According to HSE06, GdOAt (P4/nmm) has a calculated band gap energy E_g of the free-standing monolayer of 3.82 eV.

At the r2SCAN level, the Zr3Ga2(100) surface (P4/mbm) (top layer Zr, then Ga) shows a vacuum work function of 3.35 eV.

According to r2SCAN, FePd5 (R32) has a local magnetic moment on Fe of 3.61 Bohr magnetons.

At the r²SCAN+rVV10 level, Ba2IrS (P21/m) shows a d_NN(Ir–Ir) of 2.42 angstrom and a NN Ba–S separation of 3.12 angstrom.

According to r2SCAN, NbRuRhGe (I-4m2) has a worst-axis resistivity scaling figure of merit ρ_0 × λ of 40.6 ×10⁻¹⁶ Ω m².

According to r²SCAN+U, UNb2O7 (Cmcm) has a local magnetic moment on U of 1.66 Bohr magnetons.

According to r²SCAN + SOC, free carriers (electrons) in ordered PbZr0.5Ti0.5O3 (Cm) has a maximum power factor per unit relaxation time (PF/τ) for Seebeck magnitudes ≥ 100 μV/K at 300 K of 8.8 ×10¹⁰ W/(m K² s).

At the r2SCAN level, the ordered Ga0.5Al0.5BO3(01-12) surface (R-3) (top layer a half layer of O, then a half layer of B2O2, a half layer of O and GaAl) shows a surface energy of 1.31 J/m^2.

According to r2SCAN, zircon-type ThGeO4 has an ε_inf of 3.72, a phonon contribution to the static permittivity of 9.95, an index of refraction (n) of 1.93, a Δn of 0.078, a sub-bandgap reflectance of 0.101 and an electronic part of the polarisability (α_el) of 9.80 Å³ per formula unit. In experiments on it, the refractive index is 1.954 (at 589 nm, along c, polarizing microscope).

According to MACE-MPA-0 (machine-learned potential), Cr3As (Pm-3n) has a heat of formation of -0.09 eV atom⁻¹.

At the PET-OMat-S+D3(BJ) (machine-learned potential) level, C22H12N2O2S (P-1) (at 3 gigapascals) shows a mean atomic volume of 8.5 Å^3/atom. Experiment gives C22H12N2O2S (P-1) at ambient pressure a volume of 10.21 Å³/atom (173 K, diffraction).

According to r²SCAN+rVV10 with HSE06 band edges, Pmmn Ag3Sn(100) on R-3m Al4C3(0001) (remark: this method failed a lab check: a barrier's change between two metals on one substrate) has a φ_Bn of 1.17 eV and a φ_Bp of 0.977 eV.

According to r2SCAN, the Sc 2p level in wolframite-type ScNbO4 (P2/c) (reference: scandium, in space group 194) has a core-level-to-VBM binding energy difference of 398.64 eV, a XPS binding energy shift of 0.34 eV, an initial-state term of the binding energy shift ΔE_B of -2.21 eV and a final-state contribution to the core-level shift of 2.55 eV.

According to HSE06+BSE, LaYTa2O8 (P2) (sheared by +1.2% between the [010] and [001] axes) (remark: doubtful) has an E_b (lowest direct exciton) of 0.979 eV and a refractive index at 589 nm including excitonic effects of 2.176.

At the r²SCAN+rVV10 level, FrTl3Cl8 (P-3m1) shows an effective mass of conduction electrons within the a–b plane of 0.41 m_e and an electron effective mass along [001] of 1.4 m_e.

At the r2SCAN level, the (211) surface of AuCu3-type YSn3 (Pm-3m) shows a vacuum work function of 3.90 eV.

At the perturbation theory (r²SCAN) level, SnSe2 (Fd-3m) (temperature: 900, bands: hse06, carriers: holes, doping: 19) shows a high-frequency dielectric constant used as input to AMSET of 8.2.

According to r²SCAN+rVV10, C45H27EuO6 (P1) has a Eu 5d partial density of states at the Fermi level per eV per Eu atom of 0.025, a Eu 4f partial density of states at the Fermi level per eV per Eu atom of 4.05, a H 1s partial density of states at the Fermi level per eV per H atom of 0.00, a C 2p partial density of states at the Fermi level per eV per C atom of 0.13 and an O 2p partial density of states at the Fermi level per eV per O atom of 0.078.

At the r2SCAN level, Sr5ZnSb4 (R3) (spin polarisation off) shows a mean atomic volume of 33.5 Å^3/atom.

At the r²SCAN+rVV10 level, Ba2Ce3S8 (C2/m) shows a heat of formation of -2.12 eV atom⁻¹.

At the r²SCAN with HSE06 band edges level, Na substituting for Ca (Na(Ca)) in fluorite CaF2 (remark: further charges may be stable) shows a ZPL energy for electron capture by the 0 charge state of 6.84 eV, a reorganisation energy λ for electron capture by a centre of charge 0 of 2.95 eV, an average vibrational quantum for electron capture by a centre of charge 0 of 51 meV, a Huang–Rhys factor (lower bound) for electron capture in the 0 charge state of 57.8, a classical electron capture barrier for charge state 0 of 1.29 eV and an emission maximum assuming radiative electron capture by a center of charge 0 of 3.89 eV.

At the r2SCAN level, La3RhPd2Sn3 (P-62m) shows a bulk modulus B of 92 GPa.

According to r2SCAN, K2Ca2PoO6 (C2/m) has an energy above the ground-state hull of 0.0 meV per atom, an E_coh of 4.31 eV atom⁻¹, a density of 4.10 g cm⁻³ and an E_form (SOC) of -1.963 eV atom⁻¹.

According to PBEsol+DMFT at 600 K, CrNb5O6 (P4/mmm) (double counting: following, bands: pbesol, kelvin: 600) has a minimum of the magnetic-ion character at the VBM and at the CBM (DMFT, 0 if gapless or if the gap is set by a wide band) of 0.00 %.